DFT results

formula  symmetry  system  theory  remark  phonon-induced electrical resistivity parallel to the basal plane at 300 K [uOhm cm]  phonon contribution to the c-axis resistivity at 300 K [uOhm cm]  λe-ph  mean free path of electrons at 300 K [nm]  experimental value
ZrWC  P3m1, No. 156  -  DFT-PBEsol  doubtful  137.1  159.1  0.467  2.413  -
RuO2  P42/mnm  +1% biaxial strain in the (001) plane  DFT-PBEsol  doubtful  51.81  53.33  1.894  4.143  unstrained RuO2 (P42/mnm): resistivity 36 μΩ cm (along c, 295 K, AC four-probe); unstrained RuO2 (rutile, P42/mnm): resistivity 35 μΩ cm (300 K)
L10 PdZn  -  -  DFT (r2SCAN)  -  5.038  2.775  0.179  30.34  -
TiHfC2  I41/amd  on the lattice of TiTaC2  DFT-PBEsol  -  13.20  11.84  0.181  24.09  -
TiVB2  P4/mmm, No. 123  -  DFT (r2SCAN)  -  7.226  7.553  0.316  12.38  -
anti-NiAs-type niobium(III) nitride  -  -  DFT (r2SCAN)  -  19.67  15.70  0.184  15.45  NbN (Fm-3m): electron–phonon coupling constant 0.906 (by McMillan's formula); NbN (cubic, Fm-3m): resistivity 58 μΩ cm; NbN (fcc, Fm-3m): resistivity 78 μΩ cm
NbRuPtIr  P4mm  -  DFT (r2SCAN)  -  12.99  42.59  0.427  7.297  -
delta-titanium(II) hydride  Fm-3m, No. 225  -3% biaxial strain parallel to (001)  DFT (r2SCAN)  -  19.70  24.40  0.225  8.819  unstrained TiH2 (Fm-3m): resistivity 71 μΩ cm (polycrystal, 298 K, AC impedance at 10 Hz)
disilver oxide (Ag2O)  P-3m1, No. 164  lattice parameters set to Ti2O values  DFT-PBEsol  -  16.96  15.32  0.380  6.088  -
Ti2GaC MAX phase  -  -  DFT-PBEsol  doubtful  9.982  43.89  0.173  12.76  -
Ta2WN3  P-6, No. 174  lattice parameters set to Ta2NbN3 values  DFT-PBEsol  -  35.06  49.59  0.692  3.928  -
AlB2-type titanium diboride  P6/mmm, No. 191  -  DFT (r2SCAN)  -  6.396  8.081  0.126  37.45  resistivity 6.7 μΩ cm (single crystal, 298 K, 16.5 and 90 deg orientation to growth axis), resistivity 6.5 μΩ cm (single crystal, along c, 293 K)